Calculated properties

| Crystal | Space group | System | experimental value | Functional | Result |
|---|---|---|---|---|---|
| BaHfZn4 | P6/mmm, #191 | - | - | r²SCAN | compression modulus 63 GPa |
| BaZrO3/SrSnO3 interface on a (001) BaSnO3 substrate | - | - | - | a dielectric-dependent hybrid + SOC | valence band offset (BaZrO3 relative to SrSnO3) 0.217 eV; calculated bandgap of BaZrO3 5.264 eV; calculated bandgap of SrSnO3 3.928 eV |
| Heusler Co2TiAl | Fm-3m | (110) surface, ending in Co2TiAl over Co2TiAl | - | r²SCAN | site-projected magnetic moment of the outermost Co atoms 1.27 μ_B |
| Zr3C2Sn MAX phase | - | Mo_Zr defect (3-fold site), 1/18 substitution | - | optB88-vdW | N(E) within ~0.4 eV of E_F 0.346 states/eV per atom |
| LuCuB5O10 | Ibam, #72 | - | - | r²SCAN | E above hull 21 meV atom⁻¹; energy of cohesion 6.56 eV per atom; crystallographic density D_x 4.56 g/cm^3 |
| Hf2Ni6Al | P-3m1 | - | - | r²SCAN | principal EFG component V_zz at the Hf site 5.20 ×10²¹ V/m²; η_Q(Hf) 0.00; absolute value of the nuclear quadrupole coupling constant of hafnium 423 MHz; highest Hf NQR frequency 90.7 MHz; principal EFG component V_zz at the Ni site -2.27 ×10²¹ V/m²; η_Q(Ni) 0.53 |
| Ho2FeGa8 | P4/mmm, #123 | - | - | r²SCAN | Ho 5d projected DOS at the Fermi level (states/eV per Ho atom) 0.33; Fe 3d projected DOS at the Fermi level (states/eV per Fe atom) 0.88; Ga 4s projected DOS at the Fermi level (states/eV per Ga atom) 0.060; Ga 4p projected DOS at the Fermi level (states/eV per Ga atom) 0.17 |
| HfNbZn6 | P4/mmm, #123 | - | - | r²SCAN | volume per atom 15.4 Å³/atom |
| CaZrRh4 | F-43m, #216 | - | - | r²SCAN | volume per atom 16.8 Å³/atom |
| Na2TiCrTe4 | P2/m, #10 | - | - | TM | formation energy from the elements -0.68 eV per atom |
| RuB2 | R-3m | - | RuB2 (Pmmn): bulk modulus = 281 GPa (X-ray diffraction under pressure) | r²SCAN | compression modulus 309 GPa |
| MgMnSiO5 | P-1 | at 300 K | - | r2SCAN+U | lattice thermal conductivity κ_L in the a direction 3.6 W m⁻¹ K⁻¹; lattice contribution to the b-axis thermal conductivity 3.2 W m⁻¹ K⁻¹; lattice thermal conductivity along [001] 2.9 W m⁻¹ K⁻¹ |
| SrCa6Ir | C2/c, #15 | - | - | r²SCAN | compression modulus 16 GPa |
| BaHfN2 | P4/nmm, #129 | (100) surface plane, terminated by BaHfN2 over BaHfN2, from the bulk band edges | - | HSE06 | surface ionization potential 3.26 eV |
| Fe9Rh3B4 | Pm, #6 | - | - | r²SCAN | Fe 3d projected DOS at the Fermi level (states/eV per Fe atom) 0.56; Rh 4d projected DOS at the Fermi level (states/eV per Rh atom) 0.54; B 2p projected DOS at the Fermi level (states/eV per B atom) 0.14 |
| Na3Co(CO3)2Cl | Fd-3 | - | - | HSE06 | calculated E_g^dir 4.49 eV |